Simulation summary

MnAg2GeTe4 (space group I-42m, #121) was studied in hybrid DFT (HSE06), where its calculated direct band gap equals 0.76 eV.

Within hybrid DFT (HSE06), NaRuSiO5 (space group C2/c) is found to have a calculated direct band gap of 2.46 eV.

Within DFT (r2SCAN), Ni3Sr8N8 (space group C2/m, #12) is found to have a calculated direct band gap of 0.41 eV.

gamma-copper(I) chloride was studied in DFT (r2SCAN), where its calculated direct band gap equals 0.96 eV. In the lab, it shows a band gap of 3.4 eV (direct).

Within DFT (r2SCAN), Na2SiAs2 (space group Ibam, #72) is found to have a calculated direct band gap of 1.25 eV.

Within hybrid DFT (HSE06), C16H19NO2S (space group P-1, #2) is found to have a calculated direct band gap of 4.35 eV and a calculated SOC-corrected band gap of 4.34 eV.

Ca2MgAs2 (space group Cmc21) was studied in GW (G₀W₀@r2SCAN), where its calculated direct band gap equals 2.68 eV, its QP renormalization factor Z_VBM equals 0.77, its CBM quasiparticle weight Z equals 0.78, its calculated SOC-corrected band gap equals 2.39 eV and its calculated minimum direct band gap with spin-orbit coupling equals 2.64 eV.

Ag2DyTbS4 (space group Cmm2, #35) was studied in hybrid DFT (HSE06) (remark: 4f levels left out), where its calculated direct band gap equals 2.22 eV.

GaScI4 (space group C2/m, #12) was studied in hybrid DFT (HSE06), where its calculated direct band gap equals 1.18 eV, its calculated SOC-corrected band gap equals 1.10 eV and its calculated minimum direct band gap with spin-orbit coupling equals 1.12 eV.

Al4Bi2O9 (space group Pbam, #55) was studied in hybrid DFT (HSE06), where its calculated direct band gap equals 4.10 eV.

Within hybrid DFT (HSE06), WO2ClF (space group Cc) is found to have a calculated direct band gap of 3.78 eV.

LiSrWF8 (space group I-4) was studied in hybrid DFT (HSE06), where its calculated direct band gap equals 3.50 eV.

orthorhombic Y2TiO5 (space group Pnma) was studied in hybrid DFT (HSE06), where its calculated direct band gap equals 5.33 eV.

CaPbCdO2Cl2 (space group Cm) was studied in hybrid DFT (HSE06), where its calculated direct band gap equals 4.14 eV, its calculated SOC-corrected band gap equals 3.84 eV and its calculated minimum direct band gap with spin-orbit coupling equals 3.91 eV.

Within hybrid DFT (HSE06), FeSi-type osmium monosilicide is found to have a calculated direct band gap of 1.19 eV. Experimentally, it has a band gap of 0.34 eV (cubic).

gehlenite C2AS was studied in hybrid DFT (HSE06), where its calculated direct band gap equals 6.35 eV and its calculated SOC-corrected band gap equals 6.09 eV. Experimentally, it has an optical gap of 5.74 eV (tetragonal, powder, host absorption edge, undoped, diffuse reflectance).

Within hybrid DFT (HSE06), ZrSrTl2Se4 (space group P2/m, #10) is found to have a calculated direct band gap of 0.55 eV, a calculated SOC-corrected band gap of 0.51 eV and a calculated minimum direct band gap with spin-orbit coupling of 0.51 eV.

Within r2SCAN+rVV10, C14H20CoN8O8 (space group P-1, #2) is found to have a calculated direct band gap of 1.08 eV.

Within r2SCAN+rVV10, C28H28CuN14 (space group P-1, #2) is found to have a calculated direct band gap of 1.58 eV.

Within hybrid DFT (HSE06), Cu2K2SeS (space group Amm2, #38) is found to have a calculated direct band gap of 2.63 eV and a calculated SOC-corrected band gap of 2.54 eV.

MnCaGe2O7 (space group C2, #5) was studied in hybrid DFT (HSE06), where its calculated direct band gap equals 2.86 eV.

Within hybrid DFT (HSE06), C18H12CoN2S2 (space group P21/c, #14) is found to have a calculated direct band gap of 2.05 eV.

FeCaOS (space group P63mc, #186) was studied in GW (G₀W₀@r2SCAN), where its calculated direct band gap equals 1.50 eV, its calculated SOC-corrected band gap equals 1.42 eV, its QP renormalization factor Z_VBM equals 0.65 and its CBM quasiparticle weight Z equals 0.67. In experiments on FeCaOS (P63mc), the band gap is 1.43 eV (polar hexagonal layered, CaZnOS type, powder, diffuse reflectance UV-visible spectroscopy).

Within r2SCAN+rVV10, MnK2P2S6 (space group P21/c, #14) is found to have a calculated direct band gap of 2.27 eV.

Within hybrid DFT (HSE06), K2B2Se7 (space group C2/c, #15) is found to have a calculated direct band gap of 2.85 eV and a calculated SOC-corrected band gap of 2.70 eV.

Within hybrid DFT (HSE06), sodium aluminium diphosphate (space group P21/c, #14) is found to have a calculated direct band gap of 7.46 eV and a calculated SOC-corrected band gap of 7.46 eV.

Within hybrid DFT (HSE06), Rb3Sc(AsO4)2 (space group P-3m1) is found to have a calculated direct band gap of 6.00 eV and a calculated SOC-corrected band gap of 5.78 eV.

CuBiTeO6 (space group P2/c, #13) was studied in hybrid DFT (HSE06), where its calculated direct band gap equals 1.86 eV and its calculated SOC-corrected band gap equals 1.85 eV.

manganese(III) arsenate (space group Cmmm, #65) was studied in hybrid DFT (HSE06), where its calculated direct band gap equals 3.61 eV.

PbSe3 (space group P21/m) was studied in hybrid DFT (HSE06), where its calculated direct band gap equals 0.54 eV.

Within GW (G₀W₀@r2SCAN), FeSbO2F2 (space group C2/c, #15) is found to have a calculated direct band gap of 3.09 eV, a calculated SOC-corrected band gap of 3.05 eV, a QP renormalization factor Z_VBM of 0.73 and a CBM quasiparticle weight Z of 0.60.

CoSr2F6 (space group P21/c, #14) was studied in hybrid DFT (HSE06), where its calculated direct band gap equals 5.08 eV.